{"compound": "LaNiRhSnP", "space_group": "P4/nmm, #129", "method": "DFT (r2SCAN)", "E_hull [meV atom⁻¹]": 26, "cohesive energy E_c [eV per atom]": 5.08, "N(E_F) [per eV per atom]": 0.58, "bare electronic specific heat coefficient γ [mJ/(mol K²)]": 6.85, "volumetric mass density [g/cm3]": 8.29, "E_form (SOC) [eV per atom]": -0.944}
{"compound": "HfZr6Bi2", "space_group": "P-62m, #189", "method": "DFT (r2SCAN)", "E_hull [meV atom⁻¹]": 60, "cohesive energy E_c [eV per atom]": 5.24, "N(E_F) [per eV per atom]": 0.56, "bare electronic specific heat coefficient γ [mJ/(mol K²)]": 11.88, "volumetric mass density [g/cm3]": 8.86, "E_form (SOC) [eV per atom]": -0.208}
{"compound": "Mg3RhAl3Si2(10-10) slab", "space_group": "P-62m, #189", "system": "11.6 Å film", "method": "PBEsol+DMFT", "electronic specific heat coefficient [mJ/(mol K²)]": 8.604}
{"compound": "TiCu4Al", "space_group": "Cmmm, #65", "method": "PBEsol+DMFT", "electronic specific heat coefficient [mJ/(mol K²)]": 5.298}
{"compound": "L12 TiAl3", "method": "DFT-PBEsol", "lowest optical-branch frequency at the BZ center (negative for an imaginary mode) [1/cm]": 262.7, "average linear thermal expansion coefficient at 300 K [×10⁻⁶ K⁻¹]": 11.62, "overall Grueneisen parameter (T = 300 K)": 1.622, "heat capacity at 300 K under constant pressure [J/(mol K)]": 90.92, "standard entropy at 298.15 K [J/(mol K)]": 91.52, "lab value": "TiAl3 (γ, I4/mmm): standard entropy 94.6 J/(mol K) (298 K); TiAl3 (I4/mmm): linear thermal expansion coefficient 10.65 10⁻⁶/K (293 to 1143 K), heat capacity 98.38 J/(mol K) (298 K)"}
{"compound": "Ti8NiAg3", "space_group": "P4/mmm, #123", "method": "DFT (r2SCAN)", "E_hull [meV atom⁻¹]": 0.0, "cohesive energy E_c [eV per atom]": 4.33, "N(E_F) [per eV per atom]": 0.55, "bare electronic specific heat coefficient γ [mJ/(mol K²)]": 15.6, "volumetric mass density [g/cm3]": 6.44}
{"compound": "BaNi2", "space_group": "P21/m, #11", "method": "r²SCAN+rVV10, quasi-harmonic to first order, at constant pressure, with the electrons' part, if any", "r2SCAN-calculated heat capacity Cp at 300 K [J/(mol K)]": 73.5}
{"compound": "TaMn2", "space_group": "Fd-3m, #227", "method": "DFT (r2SCAN)", "E_hull [meV atom⁻¹]": 42, "cohesive energy E_c [eV per atom]": 4.86, "N(E_F) [per eV per atom]": 0.87, "bare electronic specific heat coefficient γ [mJ/(mol K²)]": 6.15, "volumetric mass density [g/cm3]": 11.68, "E_form (SOC) [eV per atom]": -0.059, "lab value": "TaMn2 (C14 Laves, MgZn2-type, P63/mmc): formation enthalpy -43.51 kJ/mol (high-temperature direct synthesis calorimetry)"}
{"compound": "Ni15Al4As", "space_group": "P4/mmm, #123", "method": "DFT (r2SCAN)", "E_hull [meV atom⁻¹]": 11, "cohesive energy E_c [eV per atom]": 4.72, "N(E_F) [per eV per atom]": 0.51, "bare electronic specific heat coefficient γ [mJ/(mol K²)]": 24.0, "volumetric mass density [g/cm3]": 8.03}
{"compound": "Ba3Ca2Si2N6", "space_group": "C2/c", "method": "DFT (r2SCAN)", "C_V,m at 50 K [J/(mol K)]": 57, "C_V,m at 100 K [J/(mol K)]": 124, "C_V,m at 200 K [J/(mol K)]": 204, "C_V,m at 298 K [J/(mol K)]": 250, "C_V,m at 600 K [J/(mol K)]": 299, "C_V,m at 1000 K [J/(mol K)]": 315}
{"compound": "BaAg2Zn3", "space_group": "Cmcm, #63", "method": "DFT (r2SCAN)", "E_hull [meV atom⁻¹]": 34, "cohesive energy E_c [eV per atom]": 2.23, "N(E_F) [per eV per atom]": 0.46, "bare electronic specific heat coefficient γ [mJ/(mol K²)]": 6.54, "volumetric mass density [g/cm3]": 7.08}
{"compound": "MnCoAs2", "space_group": "Pnnm", "method": "DFT (r2SCAN)", "E_hull [meV atom⁻¹]": 60, "cohesive energy E_c [eV per atom]": 3.70, "N(E_F) [per eV per atom]": 0.35, "bare electronic specific heat coefficient γ [mJ/(mol K²)]": 3.28, "volumetric mass density [g/cm3]": 7.05}
{"compound": "Sc4Pd3Cu", "space_group": "P4/mmm, #123", "method": "DFT (r2SCAN)", "E_hull [meV atom⁻¹]": 0.0, "cohesive energy E_c [eV per atom]": 4.79, "N(E_F) [per eV per atom]": 0.58, "bare electronic specific heat coefficient γ [mJ/(mol K²)]": 10.88, "volumetric mass density [g/cm3]": 6.62}
{"compound": "ScRhIn2", "space_group": "I4/mmm, #139", "method": "DFT (r2SCAN)", "E_hull [meV atom⁻¹]": 44, "cohesive energy E_c [eV per atom]": 4.20, "N(E_F) [per eV per atom]": 0.45, "bare electronic specific heat coefficient γ [mJ/(mol K²)]": 4.28, "volumetric mass density [g/cm3]": 7.96}
{"compound": "Zr4Ir4FeCoNi2Al4", "space_group": "I-42m, #121", "method": "PBEsol+DMFT", "electronic specific heat coefficient [mJ/(mol K²)]": 43.38}
{"compound": "La12Co6In", "space_group": "Im-3, #204", "method": "DFT (r2SCAN)", "E_hull [meV atom⁻¹]": 54, "cohesive energy E_c [eV per atom]": 4.18, "N(E_F) [per eV per atom]": 0.83, "bare electronic specific heat coefficient γ [mJ/(mol K²)]": 37.0, "volumetric mass density [g/cm3]": 6.69}
{"compound": "T′-La2CuO4", "system": "-2.25% biaxial strain in the (100) plane", "method": "PBEsol+DMFT", "electronic specific heat coefficient [mJ/(mol K²)]": 2.702}
{"compound": "TaFeRuPt", "space_group": "Pmmm, #47", "method": "DFT (r2SCAN)", "E_hull [meV atom⁻¹]": 40, "cohesive energy E_c [eV per atom]": 6.57, "N(E_F) [per eV per atom]": 0.44, "bare electronic specific heat coefficient γ [mJ/(mol K²)]": 4.12, "volumetric mass density [g/cm3]": 15.23, "E_form (SOC) [eV per atom]": -0.425}
{"compound": "Y6FeBi2", "space_group": "P-62m, #189", "method": "PBEsol+DMFT", "electronic specific heat coefficient [mJ/(mol K²)]": 26.991}
{"compound": "Ni2TaAl", "space_group": "P63/mmc, #194", "method": "DFT (r2SCAN)", "E_hull [meV atom⁻¹]": 0.0, "cohesive energy E_c [eV per atom]": 5.70, "N(E_F) [per eV per atom]": 0.48, "bare electronic specific heat coefficient γ [mJ/(mol K²)]": 4.56, "volumetric mass density [g/cm3]": 10.15, "E_form (SOC) [eV per atom]": -0.488, "lab value": "Ni2TaAl (Heusler, Fm-3m): Sommerfeld coefficient 10.008 mJ/(mol K²)"}
{"compound": "Ti2CoIn", "space_group": "P4/mmm, #123", "method": "DFT (r2SCAN)", "E_hull [meV atom⁻¹]": 63, "cohesive energy E_c [eV per atom]": 4.40, "N(E_F) [per eV per atom]": 0.41, "bare electronic specific heat coefficient γ [mJ/(mol K²)]": 3.84, "volumetric mass density [g/cm3]": 6.82}
{"compound": "CmPN3", "space_group": "P21", "method": "DFT (r2SCAN)", "E_hull [meV atom⁻¹]": 116, "cohesive energy E_c [eV per atom]": 5.16, "N(E_F) [per eV per atom]": 0.19, "bare electronic specific heat coefficient γ [×10⁻⁴ k_B/K per atom]": 0.53, "volumetric mass density [g/cm3]": 8.04, "net magnetic moment [μB per formula unit]": 6}
{"compound": "amorphous Hf0.61Si0.24Zr0.15O1.381N0.413", "method": "r²SCAN+rVV10", "remark": "a learned potential made the glass", "vibrational entropy (300 K) [k_B per atom]": 2.24, "zero-point energy (ZPE) [meV atom⁻¹]": 76.9}
{"compound": "TaMoW2", "space_group": "Fm-3m, #225", "method": "DFT-PBEsol", "lowest optical-branch frequency at the BZ center (negative for an imaginary mode) [1/cm]": 170.7, "average linear thermal expansion coefficient at 300 K [×10⁻⁶ K⁻¹]": 4.646, "overall Grueneisen parameter (T = 300 K)": 1.611, "heat capacity at 300 K under constant pressure [J/(mol K)]": 95.80, "standard entropy at 298.15 K [J/(mol K)]": 126.72}